Formula & Symmetry & System & Theory & Remark & Formation energy per atom [eV per atom] & observed \\
\hline
TaCo2Al3 & P4/mmm & - & hybrid DFT (HSE06) & doubtful: it includes the strain energy of another functional's geometry & -0.41 & - \\
InPO4 & I-4 & - & DFT-PBEsol & - & -2.02 & - \\
Ac5Nb2O12 & C2/m & - & DFT (r2SCAN) & - & -3.48 & - \\
LaBS3 & C2/m & - & DFT (r2SCAN) & - & -1.46 & - \\
Sc2SeS2 & Pm & - & vdW-DF2 & - & -1.98 & - \\
KAgC2N2 & R-3m & - & PET-OMAD-S (machine-learned potential) & - & 0.05 & KAgC2N2 (P-31c): formation enthalpy -16.3 kJ/mol (298.15 K) \\
VNiPt2 & I4/mmm & - & DFT (r2SCAN) & - & -0.50 & - \\
MnNi5Rh2 & Pbam & - & DFT (r2SCAN) & - & -0.06 & - \\
NbMn & Pm-3m & - & DFT (r2SCAN) & - & 0.00 & - \\
Na5Mg6Zn4Al5S20 & I-4 & - & DFT (r2SCAN) & - & -1.37 & - \\
Mg2HgZn3S6 & P3m1 & - & r2SCAN+rVV10 & - & -1.10 & - \\
Mg3MnN3 & Cmcm & - & DFT (r2SCAN) & - & -0.78 & - \\
Nb3TeCl7 & P-3m1 & - & r2SCAN+rVV10 & - & -1.55 & - \\
TaTiMoPd & P4mm & - & hybrid DFT (HSE06) & doubtful: it includes the strain energy of another functional's geometry & -0.38 & - \\
α-GaO(OH) & Pnma & - & r2SCAN+rVV10 & - & -1.78 & formation enthalpy -705.1 kJ/mol (powder, from solubility measurements and heat-capacity entropy) \\
γ-Ag2WO4 & - & - & vdW-DF3-opt2 & - & -1.33 & Ag2WO4 (phase not stated): formation enthalpy -221.2 kcal/mol (298 K) \\
C2H10F10N2Np2 & C2/c & - & r2SCAN+rVV10 & - & -2.00 & - \\
Zr5ZnGe3 & P63/mcm & - & DFT (r2SCAN) & - & -0.76 & - \\
Hf5W & Cmmm & - & DFT-PBEsol & - & 0.08 & - \\
MnCu3 & Pm-3m & - & DFT (r2SCAN) & - & 0.01 & - \\
TaNb2C3 & P-62c & - & rSCAN & doubtful: it includes the strain energy of another functional's geometry & -0.24 & - \\
CsRbC2N2 & Pm & 1:1 superlattice & WC & - & -0.21 & - \\
RePt3 & R-3m & - & r2SCAN+rVV10 & - & -0.09 & - \\
PdSiTe2 & I-42d & - & HSE06+D3 & - & -0.06 & - \\
Fe8Ga2AlZn & P-1 & - & DFT (LDA) & doubtful: it includes the strain energy of another functional's geometry & -0.10 & - \\
CuGaSe2 & P63/mmc & - & DFT-PBEsol & - & -0.19 & CuGaSe2 (I-42d): formation enthalpy -316.6 kJ/mol, or -0.8203 eV/atom \\
ScPd2Cu & P4/mmm & - & DFT (LDA) & - & -0.76 & - \\
PdNiGeSi & Pmc21 & - & OFR2 & - & -0.41 & - \\
MnAl31 & Pm-3m & - & DFT (r2SCAN) & - & -0.02 & - \\
Y2RuZnB & P4/mmm & - & r2SCAN-L & doubtful: it includes the strain energy of another functional's geometry & -0.33 & - \\
Ba2RhSbN & P4/mmm & - & r2SCAN+rVV10 & - & -0.81 & - \\
Hf3Sn & I4/mmm & - & DFT (r2SCAN) & - & -0.27 & - \\